DFT results

- AuCuPd2V6 (#38), -1% uniaxial strain along [001]: SevenNet-0 (machine-learned potential) average volume per atom 13.9 Å³ per atom
- RuMoTaHf (#99): DFT (r2SCAN) average volume per atom 16.8 Å³ per atom
- In5Sr3 (#63): DFT (r2SCAN) average volume per atom 31.3 Å³ per atom
- Zn4Cu (#8): DFT (r2SCAN) average volume per atom 14.4 Å³ per atom
- Ir6Ag4O19 (#197): DFT (r2SCAN) average volume per atom 13.2 Å³ per atom
- GaPO3Se (#1): DFT (r2SCAN) average volume per atom 17.7 Å³ per atom
- PdLi3 (#225): DFT (r2SCAN) average volume per atom 14.5 Å³ per atom [expt.: volume = 14.80 Å³/atom (diffraction)]
- K2SrCuN6O12 (#69): r²SCAN+U average volume per atom 13.4 Å³ per atom [expt.: volume = 13.56 Å³/atom (diffraction)]